Task: estimate the r²SCAN result for orthorhombic perovskite CaIrO₃.
Answer: cell volume per atom 11.4 Å^3/atom
In experiments on CaIrO3 (Cmcm), the volume is 11.31 Å³/atom (205 K, diffraction).